| compound | symmetry | case | measured | functional | remark | result |
|---|---|---|---|---|---|---|
| DyHgPb | F-43m, cubic | - | - | PBEsol+U | - | volume 28.6 Å³ per atom |
| CdGaSbSe | R3m, rhombohedral | - | - | r2SCAN+rVV10 | - | mean phonon frequency (Cd) 97 cm-1; mean phonon frequency (Ga) 167 cm-1; mean phonon frequency (Sb) 130 cm-1; mean phonon frequency (Se) 149 cm-1 |
| Rb₃Ce₂SnS₆ | C2/m, monoclinic | - | - | r2SCAN+rVV10 | - | log moment slope with log volume 0.27; hydrostatic bulk modulus 42.8 GPa |
| Ia-3 Y2O3(110) on R-3m CaCN2(01-12) | - | - | - | r2SCAN+rVV10 with HSE06 band edges | - | valence offset (film less substrate) -1.58 eV; conduction offset (film less substrate) -0.75 eV |
| Pb₄GeSn₃ | Cmm2, orthorhombic | +2.4% strain applied along the [001] axis | - | PET-MAD-S 1.6 (machine-learned potential) | - | lowest optical phonon at the zone centre (negative if imaginary) 24.00 cm⁻¹ |
| TaS₂/1L-SnS₂ contact | - | - | - | r2SCAN+rVV10 | - | unrelaxed work of separation 0.242 J/m²; spacing 3.314 Å; work function of the contact 6.128 eV; change of vacuum level on adding the sheet -0.096 eV |
| CoCuGa₂ | P4/mmm, tetragonal | - | - | DFT-r2SCAN | - | density 8.75 g/cm³; cohesive energy 3.66 eV/atom; states at Fermi level 0.234 per eV per atom |
| Sc₂ZnSi₂ | P4/mbm, tetragonal | - | - | DFT-r2SCAN | - | reflectance (450 nm) 51 %; reflectance (550 nm) 46 %; reflectance (633 nm) 47 %; reflectance (650 nm) 47 % |
| Ag2MnGeTe4 | I-42m | - | - | r2SCAN+rVV10 | - | magnetic moment 0.00 μB per atom |
| C17H20O | Cc | - | - | r2SCAN+rVV10 shifted to the HSE06 gap | - | refractive index at long wavelengths 1.70; electronic permittivity 2.89; refractive index at 589 nm 1.73; birefringence at long wavelengths 0.138; birefringence at 589 nm 0.156; Abbe number 34 |
| SrSc₂Se₄ | P2/m, monoclinic | - | - | r2SCAN+rVV10 | - | distance to the next valence band 0.10 eV |
| Sr₂TeCl₂ | P-3m1, trigonal | - | - | r2SCAN+rVV10 | - | formation energy -2.56 eV per atom |
| CaWO₄ | R-3m, rhombohedral | - | CaWO4 (I41/a): volume = 13.03 Å³/atom (diffraction) | PET-OMat-S (machine-learned potential) | - | volume 11.7 Å³ per atom |
| KAlO2 | Pna21 | - | - | DD-r2SCANH | - | calculated band gap 7.94 eV |
| SnGe₅SeTe₅ | Cm, monoclinic | uniaxial ε_[001] = +3%, ε⊥ = 0 | - | DFT (LDA) | - | calculated smallest direct gap 0.659 eV |
| NbWGe₂Si₂ | C2/m, monoclinic | external pressure of 2.5 GPa | - | DFT-r2SCAN | - | volume 14.6 Å³ per atom |
| Cs₂RbTaO₄ | R-3, rhombohedral | - | - | PBE0 | without LO-TO splitting | highest zone-center phonon 850 cm⁻¹ |
| Cs6OTe2 | Fm-3m | - | - | r2SCAN+rVV10 | - | volume 41.1 Å³ per atom |
| Li₃Mg₂PuO₆ | C2/m, monoclinic | - | - | r2SCAN+U | - | electrons per atom (filled shells, Pu 6d) 1.7; band centre from the valence band top (filled shells, Pu 6d) -3.58 eV; electrons per atom (filled shells, Pu 5f) 4.7; band centre from the valence band top (filled shells, Pu 5f) -1.45 eV; electrons per atom (filled shells, O 2p) 5.1; band centre from the valence band top (filled shells, O 2p) -2.23 eV |
| Sr₂NiSbO₆ | C2/m, monoclinic | - | - | DFT-r2SCAN | - | Curie temperature 73 K; mean field temperature 90 K; Curie Weiss temperature 90 K; magnon bandwidth 68 meV |
| GeSeS | P21/c | N on Se's site, in the growth that favours it most | - | r2SCAN+rVV10 with HSE06 band edges | - | formation energy with Fermi level in mid gap 3.15 eV |
| ScV₂Ge | I4₁/amd, tetragonal | - | - | DFT-r2SCAN | - | volume 16.3 Å³ per atom |
| Ba2Ag4Ga3Sn | P-4m2 | - | - | DFT-r2SCAN | - | volume 24.3 Å³ per atom |
| Ag₂HgSI₂ | Cmc2₁, orthorhombic | electrons in the conduction band | - | r2SCAN+SOC | - | Seebeck coefficient at 600 K (doping 1e+18 per cm³) -420 μV/K; Seebeck coefficient at 600 K (doping 1e+19 per cm³) -228 μV/K; Seebeck coefficient at 600 K (doping 1e+20 per cm³) -79 μV/K |